ZnRh2Pt (space group I4/mmm) / LDA (remark: doubtful: it includes the strain energy of another functional's geometry) / heat of formation -0.21 eV atom⁻¹
tetragonal TlS (space group I4/mcm), p-type conduction / HSE06 + spin-orbit coupling / Seebeck coefficient (1e+18 cm⁻³ doping, 900 K) 529 μV K⁻¹ / Seebeck coefficient (1e+19 cm⁻³ doping, 900 K) 356 μV K⁻¹ / Seebeck coefficient (1e+20 cm⁻³ doping, 900 K) 171 μV K⁻¹
In3GaP2Sb2 (space group R3m), +1.2% biaxial strain in the (0001) plane / AM05 / density of electronic states g(E) within roughly 0.2 eV on either side of the Fermi level 0.039 states/eV per atom
α-PbO2-type SnO2 / LAK / theoretical lowest direct bandgap 2.454 eV; vs lab value: SnO2 (Pbcn): band gap = 3.74 eV (film, optical transmission)
Sr2Rh4Sn3Sb (space group P-4m2) / r²SCAN / free-carrier plasma energy without interband screening 3.52 eV / lowest of the three principal unscreened plasma energies 2.19 eV / lowest plasmon energy ħω_pl 12.91 eV / plasmonic quality factor −ε1/ε2 at 633 nm 0.58 / fraction of incident sunlight absorbed by an opaque specimen 39 % / luminous transmittance of a 10 nm thick film 40 %
LaCuAs2 (space group R-3m) / PET-MAD-S 1.6 (machine-learned potential) / cell volume per atom 20.8 Å3/atom
Ti2AlC (space group R-3m) / r²SCAN / DOS at EF 0.31 per eV per atom
MnPt14Ga (space group Amm2) / r²SCAN / total magnetic moment per atom 0.00 μ_B/atom
Y4BiTe3 (space group I4/mmm), neutral antisite Bi on the Te sublattice (Bi(Te)) (site 1 of 2), 40-atom cell, from the pure elements / r²SCAN / E_f 0.69 eV
antifluorite Na2Se (space group Fm-3m) / AM05 / cell volume per atom 26.5 Å3/atom; vs lab value: volume = 26.31 Å³/atom (diffraction)
cubic K2PtBr6 (space group Fm-3m), (331) surface, outermost layer 2 Br (out of KBr3), subsurface KBr (out of KBr3) and Pt, from the bulk band edges / HSE06 / surface ionization energy 7.26 eV
Cu2In2Te3S (space group C2) / Boltzmann equation in r2SCAN+rVV10 / Wigner coherence term as a fraction of the total lattice thermal conductivity at 300 K (r2SCAN, Boltzmann transport) 1.27 % / lattice thermal conductivity anisotropy ratio κ_max/κ_min at 300 K (BTE, r2SCAN) 1.08 / r2SCAN BTE phonon thermal conductivity κph in the direction of poorest heat conduction at 300 K 5.40 W/m·K / mean fractional phonon linewidth at T = 300 K from r²SCAN Boltzmann transport calculations 1.62 % / Tr(κL)/3 at 300 K from DFT (r2SCAN) and the Boltzmann transport equation 5.61 W/m·K
Sr3Ga4O9 (space group P-1), antisite Sr on the Ga sublattice (Sr(Ga)), site 2i at 0.25 0.75 0.44 / HSE06 / luminescence band width at 300 K for capture of an electron by the defect with charge 0 0.69 eV
m-ZrO2, defect pair of a F interstitial defect and a H interstitial defect (F(i)–H(i)) / r²SCAN (remark: F_i–H_i can rearrange into a lower defect; F_i can rearrange into a lower defect) / binding energy of the complex for (F(i)–H(i))⁰ formed from F(i)⁻ + H(i)⁺ (energy cost of separating the pair) 0.60 eV / binding energy of the complex for (F(i)–H(i))²⁻ formed from F(i)⁻ + H(i)⁻ (energy cost of separating the pair) -0.04 eV
Li3BrICl (space group Cc), -0.75% biaxial strain in the (100) plane / r²SCAN / static k value 4.8
BaAl2Ge2O8 (space group C2/c), Ge on Al's site, site 8f at 0.08 0.13 0.53 / HSE06 / (+/-) transition level above the valence band 4.72 eV / (+/-) transition level below the conduction band 1.21 eV
C8H8N6O12 (space group P-1) / r2SCAN+rVV10 / theoretical lowest direct bandgap 2.42 eV
AgC6O2N2H5S (space group P21/c) / r2SCAN+D4 / B0 22 GPa
TaNb3V (space group C2/m) / r²SCAN / PDOS(EF) of tantalum 5d orbitals per eV per atom of Ta 0.91 / PDOS(EF) of niobium 4d orbitals per eV per atom of Nb 0.92 / PDOS(EF) of vanadium 3d orbitals per eV per atom of V 0.87
MgZnRhO4 (space group Imma) / r²SCAN / DOS at EF 0.13 per eV per atom
TlAg3CdTiO6 (space group P-6c2) / r²SCAN (remark: no self-trapped carrier was found) / self-trapping energy of the electron polaron 0.00 eV
Tl2Zn3F8 (space group R-3m), (0001) surface / r2SCAN+rVV10 / surface energy 0.15 J m-2
ZrS2/phosphorene van der Waals heterostructure / r2SCAN+rVV10 (remark: unreliable, as it has next to no gap) / E_bind 16.4 meV/Å^2 / interlayer distance 3.39 Å / interface dipole energy 0.121 eV
film of cubic PbTiO3(110) on rhombohedral LaAlO3(10-14), coincidence cell 2 / r2SCAN+rVV10 / work of separation (WoS) 3.16 J m-2 / minimum interfacial distance 1.90 Å / interface dipole potential -1.33 eV
SrCd2Ga2 (space group I4/mmm) / r²SCAN / B0 53 GPa
high-temperature hexagonal BaAl2O4 / r²SCAN / m* of holes parallel to the (001) plane 19 m_0 / hole effective mass along the c axis 1.5 m_0
Rh5Zn4Ga (space group P4/mmm) / r²SCAN / DOS at EF 0.38 per eV per atom
MgGa2SiN4 (space group I-42m) / the study of doping limits (r2SCAN, against HSE06's band edges) / upper limit of the Fermi level under n-type doping, measured down from the CBM 0.395 eV / Fermi-level limit for hole doping, measured upward from the top of the valence band 1.71 eV
Ir3PtGa4 (space group P4/mmm) / r²SCAN / theoretical SOC-corrected band gap 0.00 eV
ordered Cd0.2Zn0.8S (space group P3m1), Cd monovacancy (V(Cd)), site 1a at 0 0 0.21 / HSE06 (remark: further charges may be stable) / (2+/0) transition level above the valence band 0.23 eV / (2+/0) transition level below the conduction band 2.33 eV / (0/-) acceptor level above the valence band 0.91 eV / (0/-) acceptor level below the conduction band 1.66 eV / (-/2-) double acceptor level above the valence band 0.91 eV / (-/2-) double acceptor level below the conduction band 1.65 eV
Al2BiSb (space group P-4m2) / r2SCAN+rVV10 / heat of formation -0.10 eV atom⁻¹
Fr2ZnF5 (space group P4/mmm), +1% uniaxial strain along [110] / PBEsol / strain energy per atom 0.120 meV atom⁻¹ / uniaxial stress (tension positive) 0.186 GPa